Cu3MoO6 (P1, #1) was studied in HSE06, where its computed minimum vertical gap between the valence and conduction bands equals 2.79 eV.
β1-Cu3Al (Fm-3m) (+0.8% biaxial strain in the (001) plane) was studied in PBEsol (remark: without LO-TO splitting), where its maximum zone-center phonon frequency (no LO-TO splitting) equals 298 cm⁻¹.
Within PET-OMAD-S (machine-learned potential), rock-salt NaCl (Fm-3m) is found to have a v_L (polycrystal) of 4.558 km s⁻¹, a transverse acoustic velocity v_T in polycrystalline form of 2.641 km s⁻¹ and a θ_D^el of 311.1 K. Experiment gives it a longitudinal speed of sound of 4.555 km/s (rock salt, 300 K, Hill average from single-crystal constants, ultrasonic pulse), a transverse speed of sound of 2.65 km/s (halite) and a Debye temperature of 281 K (rock salt).
Within derived from perturbation theory for the dielectric response (r2SCAN), NaPb2SbTe4 (Cm) is found to have a largest principal refractive index of 4.62 and an average Born effective charge of Sb of 6.68 e.
Within r2SCAN+rVV10, La6PtI10 (P-1, #2) is found to have a mass per unit volume of 5.38 g/cm³, an E_hull (compound itself excluded from the hull) of 18 meV per atom and a cohesion energy of 4.31 eV atom⁻¹.
HgZn2Te3 (I-4m2) was studied in PBEsol, where its softest optical mode frequency at q = 0 (negative if unstable) equals 26.09 cm⁻¹, its mean κ_lat (T = 300 K) equals 2.347 W/(m K), its phonon thermal conductivity κ_ph in the plane normal to c at room temperature equals 2.790 W/(m K) and its Tr(κ_L)/3 at room temperature with zero isotopic mass variance equals 2.378 W/(m K).
Within r2SCAN+rVV10, SrSnSe2 (Pm, #6) is found to have a computed minimum vertical gap between the valence and conduction bands of 0.70 eV.
AgCu2Se2 (P-421m, #113) was studied in r2SCAN, where its solar absorption efficiency of a flat surface equals 66 %, its daylight transmittance at a film thickness of 200 nm equals 9 %, its reflectance (633 nm) equals 13 %, its plasmonic quality factor −ε_1/ε_2 at 633 nm equals 0.00 and its reflectance difference between polarizations at 633 nm equals 0 points.
CsK2P (Fm-3m) was studied in AM05, where its average electron effective mass equals 0.16 m_e.
KCaN (P4/nmm) was studied in r2SCAN, where its enthalpy of formation equals -0.36 eV atom⁻¹.
Y7Pt8As5 (P4/mmm) was studied in r2SCAN, where its enthalpy of formation equals -1.32 eV atom⁻¹.
Within r2SCAN+rVV10, Hf2SbS5I (C2/m, #12) is found to have a magnetization M of 0.00 Bohr magnetons per atom.
Within r2SCAN, magnesium phosphide (Mg3P2) (P-3m1, #164) is found to have a mass per unit volume of 2.30 g/cm³, an E_hull (compound itself excluded from the hull) of 38 meV per atom and a cohesion energy of 3.17 eV atom⁻¹. Experimentally, Mg3P2 (Ia-3) has a density of 2.05 g/cm³.
Within PET-OMat-S (machine-learned potential), LaAuGe (P63mc, #186) is found to have a cell volume per atom of 24.0 Å³ per atom. When it is measured, the volume is 23.45 Å³/atom (diffraction).
Within r2SCAN+D4, Ir4TeS5 (P21212) is found to have an enthalpy of formation of -0.38 eV atom⁻¹.
Within PBE, GaMo4Te4Se4 (F-43m, #216) is found to have a largest local moment of 0.17 Bohr magnetons, a net magnetization of 0.04 T, a Fermi-level spin polarization magnitude of 84 % and an energy of the lowest non-ferromagnetic order relative to the ferromagnetic state of 5 meV per magnetic atom.